Calculated properties

| crystal | space group | case | method | remark | result | observed |
|---|---|---|---|---|---|---|
| CsCd(NO2)3 | R3 | electrons | r²SCAN with spin–orbit coupling | The electrons are so heavy that they may hop rather than move in bands, which the calculation assumes | peak relaxation-time-normalized power factor at 300 K 8.7 ×10¹⁰ W/(m K² s); peak relaxation-time-normalized power factor at 600 K 7.7 ×10¹⁰ W/(m K² s); peak relaxation-time-normalized power factor at 900 K 6.2 ×10¹⁰ W/(m K² s) | - |
| Sc5Sb4As | I4/mmm | - | r²SCAN | - | principal component of the electric field gradient at the arsenic site -4.94 ×10²¹ V/m²; η_Q(As) 0.00; As quadrupolar coupling constant C_Q (absolute value) 37.1 MHz; position of the highest-frequency peak in the arsenic NQR spectrum 18.6 MHz | - |
| Ca3Zn2Sn3 intermetallic | Cmcm, No. 63 | - | r²SCAN | - | unscreened Drude plasma frequency ħω_p 1.65 eV; lowest of the three principal unscreened plasma energies 1.32 eV; ħω of the lowest plasmon 12.70 eV; solar-weighted absorptance of an optically thick sample 46 %; visible light transmittance of a 10 nm film 17 %; width of the energy range where the principal components of Re ε differ in sign 0.00 eV | - |
| Co2PtNb4Se12 (cobalt platinum niobium selenide) | C2/m, No. 12 | - | r²SCAN+rVV10 | - | barrier height for layer gliding 3.48 meV Å⁻²; interlayer sliding barrier (at the harder gap if there are two) 3.48 meV Å⁻² | - |
| BaCu2O2 (barium copper oxide) | I41/amd, No. 141 | -3% isotropic strain within the (110) plane | HSEsol | - | theoretical lowest direct band-gap energy E_dir 2.288 eV | - |
| CsKAu2Te2 (cesium potassium gold telluride) | P-3m1, No. 164 | - | r²SCAN+rVV10 | - | CIELAB lightness L* 56; a* value 1; b* coordinate in CIELAB colour space -5; CIE 1976 a,b chroma 6 | - |
| SrNi2P2 | I4/mmm | - | r²SCAN | - | Ni quadrupolar coupling constant C_Q (absolute value) 5.74 MHz; position of the highest-frequency peak in the nickel NQR spectrum 2.87 MHz; principal component of the electric field gradient at the phosphorus site 1.81 ×10²¹ V/m²; η_Q(P) 0.00 | - |
| Li2AgSnF8 (lithium silver tin fluoride) | Cmmm, No. 65 | - | r²SCAN | - | electron effective mass along the a axis 20 m_e | - |
| Ba3Lu2MoO9 (barium lutetium molybdenum oxide) | P-3m1, No. 164 | - | r²SCAN | - | Mo quadrupolar coupling constant C_Q (absolute value) 0.773 MHz; position of the highest-frequency peak in the molybdenum NQR spectrum 0.232 MHz | - |
| AgCrTiSe4 (silver chromium titanium selenide) | Ima2, No. 46 | - | r²SCAN | - | magnetization M 0.00 μB/atom | - |
| PbDyAgCl6 (lead dysprosium silver chloride) | P-31c, No. 163 | - | HSE | 4f levels left out | theoretical E_g 4.39 eV | - |
| VCoRuZn | F-43m | - | r²SCAN | metallic, and in good metals electrons carry most of the heat | Pugh's ductility index (B/G) 2.17; longitudinal sound velocity v_L 6.04 km/s; transverse acoustic velocity 3.23 km/s; Debye sound velocity v_D 3.61 km/s; θ_D 464 K; minimal lattice thermal conductivity (k_min) 1.3 W/m-K | - |
| Sn8SSe3Te4 | R-3m | - | rev-vdW-DF2 | - | E_form -0.40 eV/atom | - |
| Y2Tl3SbSe6 | C2/m, No. 12 | - | r²SCAN+rVV10 | - | hole mass 7° off the c-axis 0.28 m_e; hole mass 7° off the bc-plane normal 0.50 m_e; m*_h,b 0.55 m_e | - |
| Sc2HfNbN4 (scandium hafnium niobium nitride) | P2/m, No. 10 | - | r²SCAN | - | modulus of rigidity 176 GPa; modulus of elasticity 429 GPa; Poisson ratio (ν) 0.22; mass density 7.75 g/cm3; bulk modulus under hydrostatic loading 255 GPa; universal anisotropy 0.11 | - |
| B8 magnesium telluride | - | [1-100], [11-20] shear strain component = +1.5% | DFT-LDA | - | low-frequency dielectric constant 18.9 | unstrained MgTe (β, wurtzite, P63mc): static permittivity 6.1 |
| AuBiAs (gold bismuth arsenide) | P3m1, No. 156 | - | r²SCAN | - | product of resistivity and electron mean free path along the least favourable axis 11.6 ×10⁻¹⁶ Ω m² | - |
| barium nickelate | P63mc, No. 186 | - | GGA-PBEsol | - | cell parameter a 5.585 Å; c-axis length 4.791 Å; mass density 6.260 g/cm3; mean nearest-neighbor separation 2.056 Å; average nearest-neighbor distance around Ni (CN = 6) 1.871 Å | a = 5.631, c = 4.808 Å (diffraction) |
| Na2LaHgF8 (sodium lanthanum mercury fluoride) | P-1, No. 2 | - | r²SCAN | - | principal component of the electric field gradient at the sodium site 0.57 ×10²¹ V/m²; η_Q(Na) 0.51; Na quadrupolar coupling constant C_Q (absolute value) 1.44 MHz; position of the highest-frequency peak in the sodium NQR spectrum 0.750 MHz; principal component of the electric field gradient at the lanthanum site 12.3 ×10²¹ V/m²; η_Q(La) 0.38 | - |
| Rh4Pd2Sn2B (rhodium palladium tin boride) | I4/mmm, No. 139 | - | r²SCAN | - | Rh–B nearest-neighbor distance 2.05 Å; Pd–B nearest-neighbor distance 2.08 Å; Rh–Sn nearest-neighbor distance 2.85 Å | - |
| Mo2TiSe4S2 | P3m1, No. 156 | - | HSE06 with spin–orbit coupling | - | equilibrium electron-hole pair density of the undoped crystal at 300 K 3.1e+19 cm⁻³; equilibrium electron-hole pair density of the undoped crystal at 600 K 1e+20 cm⁻³; equilibrium electron-hole pair density of the undoped crystal at 900 K 1.9e+20 cm⁻³ | - |
| Sr2NiPd6 | R-3m | - | r²SCAN | - | volume per atom 18.7 Å3/atom | - |
| Rb2ZnPt2O6 (rubidium zinc platinum oxide) | C2/m, No. 12 | - | HSE | - | theoretical E_g 3.60 eV | - |
| TlLaF4 (thallium lanthanum fluoride) | P4/mmm, No. 123 | - | perturbation theory (r²SCAN) | - | electronic contribution to the dielectric constant as entered in AMSET 2.8 | - |
| WBaNF5 | Pmn21, No. 31 | - | HSE06, of the electrons alone, at long wavelengths | - | refractive index anisotropy (Δn) 0.214; refraction index 1.645 | - |
| Na3Y2TiTe6 (sodium yttrium titanium telluride) | C2/m, No. 12 | - | r²SCAN+rVV10 | - | E above hull 22 meV/atom; cohesive energy 4.02 eV/atom; mass density 4.93 g/cm3; DFT+SOC formation energy -1.348 eV/atom | - |
| InTiSe2 | P-6m2 | - | r²SCAN | - | CIELAB lightness L* 72; a* value -4; b* coordinate in CIELAB colour space 20; CIE 1976 a,b chroma 21 | - |
| Lu2CuS2O14Te2 | P-1, No. 2 | T = 300 K | r²SCAN | - | frequency at 50% cumulative lattice thermal conductivity 39 cm⁻¹; frequency at 90% cumulative lattice thermal conductivity 170 cm⁻¹ | - |
| CaAl4 intermetallic | I4/mmm, No. 139 | - | r²SCAN | - | phonon energy at 50% accumulation of the 77 K electrical resistivity 12 meV | - |
| SnCs2As2Te6 | P-3, No. 147 | - | r²SCAN+rVV10 | - | n(Te 5p) per atom summed over filled states 4.4; occupied Te 5p band center relative to the valence band maximum -1.84 eV | - |
| WRh2Pt intermetallic | I4/mmm, No. 139 | - | r²SCAN | - | DOS at E_F 0.75 per eV per atom | - |
| Mg2Cd2SSe3 | Amm2, No. 38 | - | r²SCAN | - | lowest zone-center optical phonon frequency (negative if imaginary) 37.35 cm⁻¹ | - |